Task: estimate the r²SCAN result for the (201) surface of Ca2SiS4 (space group Pnma).
Answer: surface energy per unit area 0.6 J/m2

Q: What does MACE-MPA-0 (machine-learned potential) give for Hf₂CoPdGe₂ (space group P3m1)?
A: The G_Hill is 60.66 GPa, the modulus of elasticity (Hill average) is 159.0 GPa, the C11 is 246.1 GPa, the C12 is 139.0 GPa, the C13 is 92.78 GPa and the C33 is 166.1 GPa.

Q: What does PET-OMAD-S (machine-learned potential) give for In2GaAlO6 (space group P-6m2) (remark: without LO-TO splitting)?
A: The highest phonon wavenumber at q = 0 (without LO–TO splitting) is 708 cm^-1.

Q: What does r2SCAN+rVV10 give for TiRuS3 (space group Pc)?
A: The net magnetic moment μ is 0.0 μ_B/atom.

Task: estimate the N12 result for the (100) Sr₂CoTcO₆ surface (space group I4/m) (5.5-Å-thick slab) (remark: not the ground state).
Answer: surface electron affinity 3.6 eV

Task: estimate the r2SCAN with HSE06 band edges result for Cu substituting for Be in Be₂PN₃ (space group Cmc2₁).
Answer: full width at half maximum of the emission band at 300 K for electron capture at charge 0 0.59 eV

Task: estimate the r2SCAN+rVV10 result for C₁₀H₂₆IKN₂O₆ (space group P1̄).
Answer: hole eff. mass (9° from [110]) 8.9 m0 and hole eff. mass (8° from [11̄0]) 12 m0

Q: What does r²SCAN give for Sr₂MgIn (space group P4/mmm)?
A: The cell volume per atom is 35 A^3/atom.

Q: What does r²SCAN give for Na2LiHgF6 (space group P1)?
A: The electron effective mass m_e* at 2° to [011̄] is 7.3 m0.

Task: estimate the PET-OMat-S (machine-learned potential) result for L12 PtPd₃ ((001) biaxial strain, ε = -2%) (remark: without LO-TO splitting).
Answer: highest phonon wavenumber at q = 0 (without LO–TO splitting) 216 cm^-1

Q: What does r2SCAN+U+rVV10 give for CdCl2-type NiI2 (space group R-3m) (at 300 K)?
A: The κ_ph is 4.5 W/(m K), the isotopically pure lattice thermal conductivity is 4.5 W/(m K), the polycrystalline lattice thermal conductivity (100 nm grain size) is 3.5 W/(m K), the phonon thermal diffusivity is 3.3 mm²/s, the constant-volume heat capacity is 1.35 MJ/(m³ K) and the anharmonic phonon line width in % of frequency (heat-capacity-weighted average) is 1.7.

Q: What does r2SCAN, with faces that a learned potential relaxed and DFT didn't give for CsTi₂Ru₄As₂ (space group I4/mmm)?
A: The 5 nm particle formation energy from slabs optimized with a machine learning potential rather than DFT is -0.319 eV/atom.

Q: What does PBEsol+DMFT give for Ti3RuCoCu (space group I4/mmm) (-1.5% biaxial strain in the (001) plane)?
A: The maximum dynamically screened moment of a d shell in the paramagnetic state is 0.440 Bohr magnetons, the max. instantaneous d moment is 1.635 Bohr magnetons and the quasiparticle mass enhancement 1/Z is 1.389.

Task: estimate the r²SCAN result for AuGeP (space group C2) (evaluated at temperature T = 600 K).
Answer: κ_L along a in a single 100 nm grain 4.5 W/(m K), b-axis κ_ph within one 100 nm crystallite 6.9 W/(m K) and phonon thermal conductivity in the c direction inside one 100 nm grain 7.4 W/(m K)

Q: What does HSE06 give for Bi₂SeS₂ (space group R3̄m)?
A: The calculated band gap is 1.4 eV.

Q: What does r²SCAN give for MgFe2O4 (space group Imma)?
A: The formation energy per atom is -2.1 eV/atom.
When MgFe2O4 (alloy, Fd-3m) is measured, the formation enthalpy is -1441 kJ/mol (298.15 K, assessed experimental thermochemistry).

Q: What does HSE06 give for PdNiO₂ (space group R3̄m) ((0001) biaxial strain, ε = -1%)?
A: The lowest zone-center optical phonon frequency (negative if imaginary) is -178.8 cm^-1.

Q: What does r²SCAN give for double perovskite Sr₂NdTaO₆?
A: The B/G is 2.04, the longitudinal speed of sound is 5.89 km s⁻¹, the shear-wave speed c_s is 3.21 km s⁻¹, the average speed of sound is 3.58 km s⁻¹, the θ_D is 434 K and the theoretical minimum κ_L is 1.1 W/(m K).

Task: estimate the r²SCAN result for K3BiSe4 (space group Pnma).
Answer: theoretical density 3.77 g/cm3, formation energy with respect to competing phases 105 meV atom⁻¹ and energy of cohesion 2.79 eV/atom

Q: What does PBEsol give for Sc2CuRu (space group P4/mmm)?
A: The density of states N(E) averaged over approximately E_F ± 0.4 eV is 0.551 states/eV per atom, the G_Hill is 56.45 GPa, the modulus of elasticity (Hill average) is 147.6 GPa, the frequency of the highest optical mode at Γ in the computed cell is 271.4 cm^-1, the mixing enthalpy with respect to Pm3̄m ScRu and Pm3̄m ScCu is -49.36 meV atom⁻¹ and the VRH Poisson's ratio is 0.308.

Q: What does r²SCAN give for Ca₂ZnWO₆ (space group C2/m)?
A: The formation energy per atom is -2.7 eV/atom.

Q: What does r2SCAN+rVV10 with HSE06 band edges give for a Sn interstitial in α-stannous oxide (optimal growth conditions for forming the defect) (remark: further charges may be stable)?
A: The formation energy at the VBM for charge state +2 is 4.12 eV and the formation energy at the VBM for charge state +1 is 4.22 eV.

Task: estimate the r2SCAN+rVV10 with HSE06 band edges result for F substituting for Se in AgCd₂GaSe₄ (space group I4̄2m) (optimal growth conditions for forming the defect).
Answer: formation energy at the VBM for charge state +1 0.65 eV and formation energy at the VBM for charge state -1 3.15 eV

Task: estimate the r²SCAN result for Hf₂Te (space group C2/m).
Answer: work of adhesion to the (001) face of MgO calculated with the r²SCAN meta-GGA 0.33 J/m2, r2SCAN interfacial energy with MgO(001) 1.37 J/m2 and W_adh/(2γ_film) on MgO(001) calculated with r²SCAN 0.27